First-principles data

formula	space group	case	functional	average volume per atom [Å³ per atom]	measured
tetragonal Li$_{2}$CaGeO$_{4}$	I$\bar{4}$2m	+3% (001) biaxial strain	rigid-ion Morse (force field)	11	unstrained Li2CaGeO4 (I-42m): volume = 10.89 Å³/atom (diffraction)
orthorhombic Ca$_{2}$CuO$_{3}$	Immm	-	r²SCAN+rVV10	12	volume = 12.56 Å³/atom (diffraction)